The electron affinity of C is 122 kJ/mol.

In the gas phase, Ni has an electron affinity of 112 kJ/mol as a free atom.

Tables give the electron affinity of B as 27 kJ/mol.

The electron affinity of Mg is not positive, as its atom forms no stable anion.

What is the electron affinity of U? It is 30 kJ/mol.

Ag's electron affinity is 126 kJ/mol.